First-principles data

EuGe2 (space group P-3m1) | r²SCAN | largest atomic moment 6.85 μB | magnetisation 0.00 T | size of the spin polarisation at Fermi level 0.0 % | lead of parallel spins over the best other order -3 meV per magnetic atom
C (space group Fd-3m, #227), at 8 GPa | PBE | volume 6 Å³/atom [measured: C (Fd-3m) at ambient pressure: volume 5.67 Å³/atom (293 K, diffraction)]
alpha-quartz SiO2 (space group P3121) | BKS (force field) | energy relative to the rutile structure 50.71 meV/atom
RhSn2 (space group I4/mcm), compare: structure | PBEsol | volume in PBEsol 19.36 Å³ per atom | formation energy in PBEsol -0.441 eV per atom [measured: volume 19.37 Å³/atom (diffraction)]
Cs2WBr6 (space group Fm-3m, #225) | r²SCAN+rVV10 | magnetic moment 0.0 μB/atom
CsCl-type PdCu | PBEsol (remark: without LO-TO splitting) | highest zone-center phonon 223 cm-1
Sr3Be3W2O12 (space group Ia-3d, #230) | HSE06 | theoretical least direct gap 4.57 eV
NaSr3Bi4I2 (space group I4/mmm, #139) | rev-vdW-DF2 | magnetic moment 0.0 μB/atom